compound & symmetry & case & theory & remark & result & lab value \\
\hline
Tl2ScNpS4 & P2/m & - & r²SCAN+rVV10 & - & abs(m$_{spin}$) on Np (SOC) 3.36 Bohr magnetons & - \\
Al$_3$SnV$_{12}$ & #47 & - & r²SCAN & - & volumetric mass density 5.89 g cm⁻³ & - \\
CuFeO$_6$Sr$_2$ & #225 & - & r²SCAN+U & - & largest sphere-integrated spin magnetic moment 3.07 Bohr magnetons & - \\
C18H14MnN8O4 & P-1 & - & r²SCAN+rVV10 & - & splitting between the top valence band and the next same-spin band 0.08 eV; absolute VBM↑–VBM↓ separation 0.80 eV & - \\
LiHfPtAl & F-43m & - & r²SCAN & - & E$_f$ -0.63 eV per atom & - \\
C$_{12}$H$_8$FeN$_{10}$ & #12 & - & r²SCAN+SOC & - & thermoelectric power of the undoped crystal at 900 K 611 μV/K & - \\
CH$_5$N$_5$O$_6$PbS & #2 & - & r²SCAN+SOC & - & spin-orbit-induced spin splitting in the valence band 0.00 meV; spin-splitting parameter α of the valence band 0.00 eV Å; conduction-electron spin splitting 0.00 meV; conduction band spin splitting parameter α$_c$ 0.00 eV Å & - \\
AlAu$_2$CaGa & #129 & - & r²SCAN & - & bulk modulus B$_0$ 85 GPa & - \\
Ge/GaP$_{1-x}$Sb$_x$ (x = 0.5) heterojunction, coherently strained to (110)-oriented GaAs & - & - & HSE06+SOC & - & E$_v$(Ge) - E$_v$(GaP$_{0.5}$Sb$_{0.5}$) 0.195 eV; computed E$_g$(Ge) 0.711 eV; computed E$_g$(GaP$_{0.5}$Sb$_{0.5}$) 1.06 eV & - \\
Al$_2$Au$_2$MgSr & #164 & - & r²SCAN & - & position of the reflectivity dip 510 nm; reflectance at the dip 46 % & - \\
BiCu$_2$Sc$_2$ & #127 & - & r²SCAN & - & mean ε2 over 800–2500 nm (interband only, no Drude term) 33 & - \\
Pd(100) (Fm-3m)/TiN(100) (Fm-3m) junction & - & - & r²SCAN+rVV10 & - & interfacial work of separation 2.63 J/m2; shortest interfacial contact distance 2.17 Å; contact potential across the interface 2.42 eV & - \\
GaInMgS$_4$ & #74 & - & r²SCAN & - & a-axis hole mass m$_h$,a 0.70 m_e; m$_h$* (∥ c) 1.3 m_e; hole effective mass along [010] 2.4 m_e & - \\
HoPO4 & I41/amd & - & r²SCAN & - & c$_v$ at 298 K 0.380 kJ/(kg K) & - \\
double perovskite La$_2$O$_6$PtZn & - & - & GGA-PBEsol & - & lowest zone-center optical phonon frequency (negative if imaginary) 73.32 cm-1 & - \\
CrO$_8$VW$_2$ & #65 & - & r²SCAN+U & - & V NQCC (absolute value) 9.96 MHz; maximum vanadium nuclear quadrupole resonance (NQR) frequency 2.01 MHz; electric field gradient (EFG) V$_{zz}$ at tungsten nuclei 11.9 ×10²¹ V/m²; W quadrupolar asymmetry parameter η$_Q$ 0.11 & - \\
Co$_{13}$Ni$_2$ & #2 & - & r²SCAN & - & site magnetic moment (max.) 2.06 Bohr magnetons; magnetic polarization J 1.88 T; magnitude of the spin polarisation P at the Fermi energy 70 %; E(lowest non-FM order) − E(FM) 68 meV per magnetic atom & - \\
rhombohedral S & R-3 & - & HSE06+D3 & - & mean atomic volume 26.0 Å³ per atom & volume 23.56 Å³/atom (183 K, diffraction) \\
Cu$_2$SiTe$_3$ & #9 & - & GGA-PBEsol & - & mean atomic volume 25.6 Å³ per atom & - \\
Mg0.622Zn0.378Se & F-43m & random alloy & HSE & - & computed E$_g$^SOC 3.00 eV; computed band gap bowing parameter 0.42 eV & - \\
Ba$_2$H$_2$S & #164 & - & GGA-PBEsol & - & bulk modulus B$_0$ 37 GPa & - \\
Bi$_3$Ca$_7$N$_2$ & #139 & - & r²SCAN+rVV10 & - & shortest Ca–N distance 2.42 Å; shortest Ca–Bi distance 3.25 Å & - \\
AgInSeTe & #9 & (010) face, Ag termination above InTeSe, from the bulk band edges & r²SCAN+rVV10 & - & surface ionization energy 5.36 eV & - \\
Au$_2$Ba$_6$Zn & #69 & - & r²SCAN+rVV10 & - & 400–700 nm absorption cross section per volume of a sphere in water in the small-particle limit 39 μm²/μm³; 700–1350 nm absorption cross section per volume of a sphere in water in the small-particle limit 7.4 μm²/μm³ & - \\
Y2ScAg6 & C2/m & - & r²SCAN & elastically unstable & single-crystal elastic constant C46 -9.4 GPa & - \\
CoNiSnZr & #216 & - & r²SCAN & - & 400–700 nm absorption cross section per volume of a sphere in water in the small-particle limit 11 μm²/μm³; 700–1350 nm absorption cross section per volume of a sphere in water in the small-particle limit 5.9 μm²/μm³ & - \\
Pt$_3$Rh$_3$Sn$_2$ & #47 & - & r²SCAN & - & mean atomic volume 15.7 Å³ per atom & - \\
Ag$_3$HfKSe$_4$ & #215 & - & r²SCAN+D3(BJ)-ATM & - & lowest zone-center optical phonon frequency (negative if imaginary) 33.10 cm-1; average high-frequency dielectric constant 4.827; directionally averaged long-wavelength refractive index 2.197; birefringence (n$_e$ − n$_o$) 0.000 & - \\
Ti3NbGe2C2 & P3m1 & - & r²SCAN & - & electric field gradient (EFG) V$_{zz}$ at niobium nuclei 1.04 ×10²¹ V/m²; Nb quadrupolar asymmetry parameter η$_Q$ 0.00; Nb NQCC (absolute value) 8.08 MHz; maximum niobium nuclear quadrupole resonance (NQR) frequency 1.35 MHz & - \\
InRhRuTi & #216 & - & r²SCAN & - & shortest Ru–In distance 2.71 Å; shortest Ti–Rh distance 2.71 Å; shortest Ti–Ru distance 2.71 Å & - \\
Zn5In2S8 & I-4m2 & - & GGA-PBEsol & - & average high-frequency dielectric constant 6.378; directionally averaged long-wavelength refractive index 2.526; birefringence (n$_e$ − n$_o$) -0.001 & - \\
Ag2ZnSnS4 & Ama2 & - & MACE-MPA-0 (machine-learned potential) & - & mean atomic volume 23.6 Å³ per atom & - \\